First-principles data

DFT (r2SCAN) predicts that Sr2RuAuN (P4/mmm) has an E_above_hull of 42 meV per atom, an atomization energy per atom of 4.24 eV/atom, a Fermi-level density of states of 0.32 per eV per atom, a band value of the electronic specific heat coefficient of 3.75 mJ/(mol K²), a theoretical density of 7.36 g cm⁻³ and a ΔHf (incl. SOC) of -0.612 eV/atom.
DFT (r2SCAN) predicts that Ba2AgAl3Ge4 (P-4m2) has an E_above_hull of 67 meV per atom, an atomization energy per atom of 3.72 eV/atom, a Fermi-level density of states of 0.20 per eV per atom, a band value of the electronic specific heat coefficient of 4.8 mJ/(mol K²) and a theoretical density of 5.49 g cm⁻³.
DFT (r2SCAN) gives Au5Al4 (Immm) an E_above_hull of 88 meV per atom, an atomization energy per atom of 3.79 eV/atom, a Fermi-level density of states of 0.22 per eV per atom, a band value of the electronic specific heat coefficient of 4.59 mJ/(mol K²), a theoretical density of 12.22 g cm⁻³ and a ΔHf (incl. SOC) of -0.318 eV/atom.
DFT (r2SCAN) gives Sc7Te (Cmcm) an E_above_hull of 22 meV per atom, an atomization energy per atom of 4.13 eV/atom, a Fermi-level density of states of 0.97 per eV per atom, a band value of the electronic specific heat coefficient of 18.24 mJ/(mol K²), a theoretical density of 3.76 g cm⁻³ and a ΔHf (incl. SOC) of -0.324 eV/atom.
DFT (r2SCAN) gives CaPd4 (I4/m) an E_above_hull of 58 meV per atom, an atomization energy per atom of 4.10 eV/atom, a Fermi-level density of states of 0.37 per eV per atom, a band value of the electronic specific heat coefficient of 4.40 mJ/(mol K²) and a theoretical density of 9.27 g cm⁻³.
DFT (r2SCAN) gives BaLaPd2Zn2 (P-3m1) an E_above_hull of 6 meV per atom, an atomization energy per atom of 3.48 eV/atom, a Fermi-level density of states of 0.71 per eV per atom, a band value of the electronic specific heat coefficient of 9.96 mJ/(mol K²) and a theoretical density of 6.97 g cm⁻³.
DFT (r2SCAN) gives Hf4RhAg (P4/mmm) an E_above_hull of 0.0 meV per atom, an atomization energy per atom of 6.00 eV/atom, a Fermi-level density of states of 0.51 per eV per atom, a band value of the electronic specific heat coefficient of 7.14 mJ/(mol K²), a theoretical density of 13.07 g cm⁻³ and a ΔHf (incl. SOC) of -0.378 eV/atom.
DFT (r2SCAN) gives GdNiSi2 (Cmcm) an E_above_hull of 0.0 meV per atom, an atomization energy per atom of 5.35 eV/atom, a Fermi-level density of states of 0.35 per eV per atom, a band value of the electronic specific heat coefficient of 3.28 mJ/(mol K²) and a theoretical density of 6.90 g cm⁻³.
DFT (r2SCAN) predicts that YMg4Zn (Pmma) has an E_above_hull of 50 meV per atom, an atomization energy per atom of 2.19 eV/atom, a Fermi-level density of states of 0.40 per eV per atom, a band value of the electronic specific heat coefficient of 5.70 mJ/(mol K²) and a theoretical density of 3.06 g cm⁻³.
DFT (r2SCAN) predicts that Rb3K2TeO6 (C2/m) has an E_above_hull of 69 meV per atom, an atomization energy per atom of 3.39 eV/atom, a Fermi-level density of states of 0.81 per eV per atom, a band value of the electronic specific heat coefficient of 22.8 mJ/(mol K²), a theoretical density of 4.14 g cm⁻³ and a ΔHf (incl. SOC) of -1.445 eV/atom.
DFT (r2SCAN) gives ZrPt9Sn2 (P4/mmm) an E_above_hull of 0.0 meV per atom, an atomization energy per atom of 5.92 eV/atom, a Fermi-level density of states of 0.27 per eV per atom, a band value of the electronic specific heat coefficient of 7.6 mJ/(mol K²), a theoretical density of 17.69 g cm⁻³ and a ΔHf (incl. SOC) of -0.601 eV/atom.
DFT (r2SCAN) predicts that Ta2V2AuC3 (P63/mmc) has an E_above_hull of 40 meV per atom, an atomization energy per atom of 7.00 eV/atom, a Fermi-level density of states of 0.63 per eV per atom, a band value of the electronic specific heat coefficient of 11.92 mJ/(mol K²), a theoretical density of 12.12 g cm⁻³ and a ΔHf (incl. SOC) of -0.561 eV/atom.
DFT (r2SCAN) gives CaFe4Ga8 (I4/mmm) an E_above_hull of 39 meV per atom, an atomization energy per atom of 3.54 eV/atom, a Fermi-level density of states of 0.47 per eV per atom, a band value of the electronic specific heat coefficient of 14.6 mJ/(mol K²) and a theoretical density of 6.99 g cm⁻³.
DFT (r2SCAN) gives AgCo2Te4 (Fd-3m) an E_above_hull of 10 meV per atom, an atomization energy per atom of 3.19 eV/atom, a Fermi-level density of states of 0.35 per eV per atom, a band value of the electronic specific heat coefficient of 5.74 mJ/(mol K²), a theoretical density of 7.42 g cm⁻³ and a ΔHf (incl. SOC) of -0.136 eV/atom.
DFT (r2SCAN) predicts that Mg6Ir5In (Cmmm) has an E_above_hull of 62 meV per atom, an atomization energy per atom of 4.36 eV/atom, a Fermi-level density of states of 0.29 per eV per atom, a band value of the electronic specific heat coefficient of 8.3 mJ/(mol K²), a theoretical density of 10.92 g cm⁻³ and a ΔHf (incl. SOC) of -0.311 eV/atom.
r2SCAN+rVV10 gives Hg3OsF6 (C2/m) an E_above_hull of 26 meV per atom, an atomization energy per atom of 3.15 eV/atom, a Fermi-level density of states of 0.09 per eV per atom, a band value of the electronic specific heat coefficient of 2.1 mJ/(mol K²), a theoretical density of 9.32 g cm⁻³ and a ΔHf (incl. SOC) of -1.538 eV/atom.
DFT (r2SCAN) gives Ti6NbIr5 (Immm) an E_above_hull of 0.0 meV per atom, an atomization energy per atom of 6.71 eV/atom, a Fermi-level density of states of 0.45 per eV per atom, a band value of the electronic specific heat coefficient of 12.8 mJ/(mol K²), a theoretical density of 12.32 g cm⁻³ and a ΔHf (incl. SOC) of -0.861 eV/atom.
r2SCAN+U+rVV10 gives Cs3RbMn2Cl9 (P-3m1) an E_above_hull of 34 meV per atom, a Fermi-level density of states of 0.19 per eV per atom, a band value of the electronic specific heat coefficient of 6.8 mJ/(mol K²) and a theoretical density of 3.36 g cm⁻³.
DFT (r2SCAN) predicts that LaFe4Sb12 (Im-3) has an E_above_hull of 46 meV per atom, an atomization energy per atom of 3.26 eV/atom, a Fermi-level density of states of 0.23 per eV per atom, a band value of the electronic specific heat coefficient of 9.4 mJ/(mol K²), a theoretical density of 7.84 g cm⁻³ and a ΔHf (incl. SOC) of -0.136 eV/atom. Experiment gives it a Sommerfeld coefficient of 122.1 mJ/(mol K²) (at low temperatures, by thermal-relaxation calorimetry, on a polycrystal).
DFT (r2SCAN) predicts that BaAu2Zn6 (P4/mmm) has an E_above_hull of 103 meV per atom, an atomization energy per atom of 2.24 eV/atom, a Fermi-level density of states of 0.32 per eV per atom, a band value of the electronic specific heat coefficient of 6.84 mJ/(mol K²), a theoretical density of 9.02 g cm⁻³ and a ΔHf (incl. SOC) of -0.277 eV/atom.
DFT (r2SCAN) predicts that Sr5Pd2Au (I4/mcm) has an E_above_hull of 10 meV per atom, an atomization energy per atom of 3.12 eV/atom, a Fermi-level density of states of 0.68 per eV per atom, a band value of the electronic specific heat coefficient of 12.72 mJ/(mol K²), a theoretical density of 5.51 g cm⁻³ and a ΔHf (incl. SOC) of -0.548 eV/atom.
DFT (r2SCAN) predicts that Y2Ir4GaGe3 (P-4m2) has an E_above_hull of 29 meV per atom, an atomization energy per atom of 5.97 eV/atom, a Fermi-level density of states of 0.56 per eV per atom, a band value of the electronic specific heat coefficient of 13.2 mJ/(mol K²), a theoretical density of 11.57 g cm⁻³ and a ΔHf (incl. SOC) of -0.835 eV/atom.
DFT (r2SCAN) gives Ca2Zn2In3 (Cmcm) an E_above_hull of 115 meV per atom, an atomization energy per atom of 2.41 eV/atom, a Fermi-level density of states of 0.44 per eV per atom, a band value of the electronic specific heat coefficient of 7.28 mJ/(mol K²) and a theoretical density of 5.33 g cm⁻³.
DFT (r2SCAN) gives ScCoGa (P6_3/mmc) an E_above_hull of 100 meV per atom, an atomization energy per atom of 4.28 eV/atom, a Fermi-level density of states of 0.68 per eV per atom, a band value of the electronic specific heat coefficient of 4.80 mJ/(mol K²) and a theoretical density of 6.11 g cm⁻³.
DFT (r2SCAN) predicts that Ca2LaNi6Zn9 (P6/mmm) has an E_above_hull of 0.0 meV per atom, an atomization energy per atom of 3.07 eV/atom, a Fermi-level density of states of 0.65 per eV per atom, a band value of the electronic specific heat coefficient of 27.5 mJ/(mol K²) and a theoretical density of 6.88 g cm⁻³.
DFT (r2SCAN) gives ScPtGaGe (Amm2) an E_above_hull of 70 meV per atom, an atomization energy per atom of 4.94 eV/atom, a Fermi-level density of states of 0.40 per eV per atom, a band value of the electronic specific heat coefficient of 3.76 mJ/(mol K²), a theoretical density of 9.38 g cm⁻³ and a ΔHf (incl. SOC) of -0.829 eV/atom.
DFT (r2SCAN) gives TiGaAl2 (P4/mmm) an E_above_hull of 48 meV per atom, an atomization energy per atom of 4.07 eV/atom, a Fermi-level density of states of 0.56 per eV per atom, a band value of the electronic specific heat coefficient of 5.32 mJ/(mol K²) and a theoretical density of 4.66 g cm⁻³.
DFT (r2SCAN) predicts that Cr2GeS4 (Fd-3m) has an E_above_hull of 86 meV per atom, an atomization energy per atom of 3.98 eV/atom, a Fermi-level density of states of 0.36 per eV per atom, a band value of the electronic specific heat coefficient of 5.95 mJ/(mol K²) and a theoretical density of 3.73 g cm⁻³.
DFT (r2SCAN) predicts that Hf3Pt12Ga (P4/mmm) has an E_above_hull of 0.0 meV per atom, an atomization energy per atom of 6.62 eV/atom, a Fermi-level density of states of 0.29 per eV per atom, a band value of the electronic specific heat coefficient of 10.9 mJ/(mol K²), a theoretical density of 19.35 g cm⁻³ and a ΔHf (incl. SOC) of -0.963 eV/atom.
DFT (r2SCAN) gives NiCu4Sn (Pmmn) an E_above_hull of 107 meV per atom, an atomization energy per atom of 3.88 eV/atom, a Fermi-level density of states of 0.43 per eV per atom, a band value of the electronic specific heat coefficient of 6.06 mJ/(mol K²), a theoretical density of 9.29 g cm⁻³ and a ΔHf (incl. SOC) of 0.036 eV/atom.
DFT (r2SCAN) predicts that Ni2AuGa2 (P4/mbm) has an E_above_hull of 66 meV per atom, an atomization energy per atom of 3.94 eV/atom, a Fermi-level density of states of 0.40 per eV per atom, a band value of the electronic specific heat coefficient of 4.65 mJ/(mol K²), a theoretical density of 11.34 g cm⁻³ and a ΔHf (incl. SOC) of -0.259 eV/atom.
DFT (r2SCAN) predicts that Chevrel phase HoMo6Se8 has an E_above_hull of 19 meV per atom, a Fermi-level density of states of 0.50 per eV per atom, a band value of the electronic specific heat coefficient of 17.7 mJ/(mol K²) and a theoretical density of 7.42 g cm⁻³.